| formula | symmetry | system | functional | remark | highest zone-center phonon frequency [cm⁻¹] | measured |
|---|---|---|---|---|---|---|
| intermetallic La2PdIrMg4 | Amm2, No. 38 | - | DFT (r2SCAN) | without LO-TO splitting | 264 | - |
| Zn2GaPN4 | I-4, No. 82 | - | DFT (r2SCAN) | without LO-TO splitting | 884 | - |
| ZnSe | P3m1 | - | DFT (r2SCAN) | without LO-TO splitting | 246 | ZnSe (zinc blende, F-43m): highest zone-centre phonon = 205 cm⁻¹ (powder, 300 K, Raman scattering) |
| magnesium platinum silicide MgPtSi | P4/nmm, No. 129 | - | DFT (LDA) | without LO-TO splitting | 367 | - |
| Pb3SnSTe3 | R3m, No. 160 | +2% [0001] uniaxial strain | DFT-PBEsol | doubtful: differences from other cells or methods may come from unequal k-meshes, smearings or other settings; without LO-TO splitting | 181 | - |
| H-type La2Si2O7 | P-1 | +1.5% uniaxial strain along [010], other dimensions held | DFT-PBEsol | without LO-TO splitting | 998 | - |
| neodymium molybdenum oxide Nd2Mo2O7 | I4_1/a, No. 88 | - | r2SCAN+U | without LO-TO splitting | 697 | - |
| LaAgGa2 | R-3m | - | PET-OMAD-S (machine-learned potential) | without LO-TO splitting | 183 | - |
| lithium lutetium arsenide Li3LuAs2 | P-3m1, No. 164 | - | SevenNet-l3i5 (machine-learned potential) | without LO-TO splitting | 400 | - |
| marcasite-type ruthenium diantimonide | Pnnm, No. 58 | - | DFT (r2SCAN) | without LO-TO splitting | 244 | - |
| intermetallic FeRhCu | P4/nmm, No. 129 | - | MACE-MPA-0 (machine-learned potential) | without LO-TO splitting | 214 | - |
| Ga2Al2NP3 | C2, No. 5 | - | GFN1-xTB (tight binding) | without LO-TO splitting | 441 | - |
| intermetallic V2WRe2 | R-3m, No. 166 | - | DFT-PBEsol | without LO-TO splitting | 295 | - |
| B1 indium mononitride | - | - | DFT (LDA) | without LO-TO splitting | 285 | InN (F-43m): highest zone-centre phonon = 457 cm⁻¹ (film, Raman scattering) |
| ZnAlSbSe | R3m, No. 160 | - | DFT-PBEsol | without LO-TO splitting | 345 | - |
| FeNiAl2 | P4/mmm | - | MACE-MPA-0 (machine-learned potential) | without LO-TO splitting | 339 | - |